Formula, Symmetry, System, experiment, Functional, Result
Pb(OH)I, Pnma, -, -, r²SCAN, heat capacity at 50 K and constant volume 39.6 J/(mol K); heat capacity at 100 K and constant volume 55.2 J/(mol K); heat capacity at 200 K and constant volume 70.8 J/(mol K); heat capacity at 298 K and constant volume 78.8 J/(mol K); heat capacity at 600 K and constant volume 87.6 J/(mol K); heat capacity at 1000 K and constant volume 91.2 J/(mol K)
V7Rh, #139, "(100) surface, film thickness 6.3 Å", -, PBEsol+DMFT, Sommerfeld coefficient 34.448 mJ/(mol K²)
TaTiVWS8, P2/m, -, -, PBEsol+DMFT, Sommerfeld coefficient 44.98 mJ/(mol K²)
Ba2Rh4Sn3Bi, #115, -, -, r²SCAN, E_hull 76 meV atom⁻¹; cohesive energy 4.39 eV/atom; density of states at the Fermi level 0.60 per eV per atom; bare electronic specific heat coefficient γ 14.3 mJ/(mol K²); ρ_calc 8.74 g/cm^3; E_form (SOC) -0.592 eV/atom
Ni3Zn2Ga2, #166, -, -, r²SCAN, E_hull 27 meV atom⁻¹; cohesive energy 3.54 eV/atom; density of states at the Fermi level 0.28 per eV per atom; bare electronic specific heat coefficient γ 4.62 mJ/(mol K²); ρ_calc 8.26 g/cm^3
ZrRhAuZn, I-4m2, -, -, r²SCAN, E_hull 78 meV atom⁻¹; cohesive energy 4.61 eV/atom; density of states at the Fermi level 0.19 per eV per atom; bare electronic specific heat coefficient γ 1.80 mJ/(mol K²); ρ_calc 11.62 g/cm^3; E_form (SOC) -0.622 eV/atom
CoNi7, #225, -, -, PBEsol+DMFT, Sommerfeld coefficient 178.08 mJ/(mol K²)
YAg2, #139, -, -, r²SCAN, heat capacity at 50 K and constant volume 37.8 J/(mol K); heat capacity at 100 K and constant volume 60.9 J/(mol K); heat capacity at 200 K and constant volume 70.8 J/(mol K); heat capacity at 298 K and constant volume 72.9 J/(mol K); heat capacity at 600 K and constant volume 74.4 J/(mol K); heat capacity at 1000 K and constant volume 74.7 J/(mol K)
TeSe, #1, -, -, r²SCAN+rVV10, vibrational entropy at 50 K 18.0 J/(mol K); vibrational entropy at 100 K 41.0 J/(mol K); vibrational entropy at 200 K 71.6 J/(mol K); vibrational entropy at 298 K 90.6 J/(mol K); vibrational entropy at 600 K 125.0 J/(mol K); vibrational entropy at 1000 K 150.4 J/(mol K)
ZnV2O4, #88, -, "ZnV2O4 (Fd-3m): volume 10.62 Å³/atom (diffraction); ZnV2O4 (spinel, Fd-3m): density 5.17 g/cm³ (X-ray density)", r²SCAN+U, 300 K volume 10.73 Å3/atom; ρ(300 K) 5.11 g/cm^3; B_static 188 GPa; incompressibility at 0 K 183 GPa; incompressibility at room temperature 182 GPa; isobaric heat capacity at room temperature 132.3 J/(mol K)
Ag12Zn3In, #123, -, -, r²SCAN, E_hull 19 meV atom⁻¹; cohesive energy 2.60 eV/atom; density of states at the Fermi level 0.27 per eV per atom; bare electronic specific heat coefficient γ 10.1 mJ/(mol K²); ρ_calc 9.83 g/cm^3
Co4Ni5, #139, -, -, PBEsol+DMFT, Sommerfeld coefficient 184.68 mJ/(mol K²)